Computed values

Compound  Space group  System  Functional  Remark  Result  lab value
Ga2Pd2Y  I4/mmm  -  r2SCAN meta-GGA  -  density ρ 7.88 g/cm^3  -
C4H12F2Ga2N2O8P2  P-1  negative charge carriers (e⁻)  r2SCAN+SOC  -  Seebeck coefficient (1e+18 cm⁻³ doping, 300 K) -453 uV/K; Seebeck coefficient (1e+19 cm⁻³ doping, 300 K) -259 uV/K; Seebeck coefficient (1e+20 cm⁻³ doping, 300 K) -97 uV/K; Seebeck coefficient (1e+21 cm⁻³ doping, 300 K) -21 uV/K  -
RuO2F  Pnna  -  r2SCAN meta-GGA  without LO-TO splitting  maximum zone-center phonon frequency (no LO-TO splitting) 694 cm^-1  -
FeScIn2O6  R3  at 300 K  r2SCAN+U  -  50% thermal conductivity accumulation frequency 67 cm^-1; 90% thermal conductivity accumulation frequency 146 cm^-1  -
CdRbCsBr4  Ama2  -  r2SCAN+rVV10 shifted to the HSE06 gap  -  direct-transition absorption onset at α = 1 × 10⁴ cm⁻¹ 4.75 eV; calculated absorption edge offset above Eg 0.01 eV; direct-transition absorption onset at α = 10 × 10⁴ cm⁻¹ 5.16 eV; direct-transition absorption coefficient α(589 nm) 0.00 per μm; ideal PCE at 0.5 μm absorber thickness (direct transitions only) 0.0 %  -
Bi3InNi2  Cmcm  -  r2SCAN+rVV10  -  heat of formation -0.09 eV/atom  -
GaPdAg2F6  P-1  -  r2SCAN meta-GGA  -  45 component of the elastic stiffness tensor in Voigt notation 4.2 GPa; 46 component of the elastic stiffness tensor in Voigt notation -10.3 GPa; 56 component of the elastic stiffness tensor in Voigt notation -2.8 GPa  -
Pb2Cs2O3  R-3m  -  DFT (PBEsol)  -  conduction-band effective mass 0.31 mₑ  -
fluorite-type YH2  -  -  r2SCAN meta-GGA  -  Y 4d PDOS at EF (states/eV/Y atom) 0.59; H 1s PDOS at EF (states/eV/H atom) 0.005  -
Cu2TeBr  P4mm  -  r2SCAN+rVV10  -  ε″ (interband, 0.5 eV) 3.5; ε″ (interband, 0.75 eV) 2.0; ε″ (interband, 1 eV) 2.2; ε″ (interband, 1.25 eV) 2.5; ε″ (interband, 1.5 eV) 2.5; ε″ (interband, 2 eV) 2.4  -
YbBi2O4I  P4/mmm  -  r2SCAN meta-GGA  -  maximum sphere-projected spin moment 0.90 Bohr magnetons  -
TeO3  R-3c  -  r2SCAN meta-GGA  -  density ρ 6.32 g/cm^3; cohesive energy 3.63 eV/atom  density 5.07 g/cm³
Sn6Mn6Zr  P6/mmm  -  r2SCAN meta-GGA  -  largest local moment 3.63 Bohr magnetons; magnetization 0.00 T; Fermi-level spin polarization magnitude 0.00 %; FM stabilisation energy against the most favourable competing order -24 meV per magnetic atom  ordered moment 2.11 μB (powder, for Mn, 2 K, neutron diffraction)
HoAG (Al5Ho3O12)  -  -  r2SCAN meta-GGA  -  frequency ω of the strongest infrared-active mode 703 cm^-1; integrated IR intensity (strongest peak) 2590 km/mol; total infrared intensity 14778 km/mol; frequency of the highest polar LO mode 860 cm^-1  -
HfFeSb  F-43m  -  r2SCAN meta-GGA  -  magnitude of ms(Hf) with SOC 0.27 Bohr magnetons; magnitude of ms(Fe) with SOC 1.52 Bohr magnetons; total spin mag. moment incl. SO coupling 1.00 μB per formula unit  -
Sr3Cr2NbO9  P-3m1  -  r2SCAN+U  -  conduction-band effective mass 5.50 mₑ  -